CsPoF5 [P4mm], window: 120 400
functional: DFT-PBEsol
position of the strongest Raman peak between 120 and 400 cm⁻¹: 335 cm-1
Raman efficiency of the most intense line between 120 and 400 cm⁻¹: 403.0 10⁻⁹ per cm and steradian
total Raman scattering efficiency in the 120–400 cm⁻¹ range (excluding LO modes): 525.8 10⁻⁹ per cm and steradian
Raman peak area ratio A(strongest, 120–400 cm⁻¹)/A(total above 50 cm⁻¹) for non-LO modes: 55 %
frequency of the highest optical mode at q = 0 neglecting LO–TO splitting: 516 cm-1

Ni3Si [Pm-3m], -0.8% uniaxial strain along [111]
functional: DFT-PBE
cell volume per atom: 10.7 Å^3/atom

orthorhombic As8 O13 [#31]
functional: r2SCAN+D4
mass per unit volume: 4.01 g cm⁻³
formation energy with respect to competing phases: 22 meV atom⁻¹

BiSbTe3 [R3m], sheet, 1 layer
functional: PET-OMAD-S+D3(BJ) (machine-learned potential)
cleavage energy Ecl: 0.75 J/m^2

Eu4H2O3 [P-3m1]
functional: DFT-PBE
mass per unit volume: 7.87 g cm⁻³
formation energy with respect to competing phases: 88 meV atom⁻¹
cohesive energy per atom: 4.37 eV atom⁻¹
Fermi-level density of states: 0.43 per eV per atom

monoclinic Mg2 Sb2 Sr1 [#12]
functional: DFT-PBE
remark: doubtful: the cell isn't fully relaxed
cell volume per atom: 31.4 Å^3/atom
experiment: Mg2 Sb2 Sr1 (P-3m1): volume 29.96 Å³/atom (diffraction)

rock-salt titanium monocarbide [#225], (110) in-plane biaxial strain of +0.8%
functional: GFN1-xTB (tight binding)
E_strain: 2.012 meV atom⁻¹
direction-averaged in-plane stress σip (positive for tension): 3.849 GPa

orthorhombic B2 Ir1 Y1 [#62]
functional: r2SCAN, from the Fermi surface
average plasma frequency ωp: 1.27 eV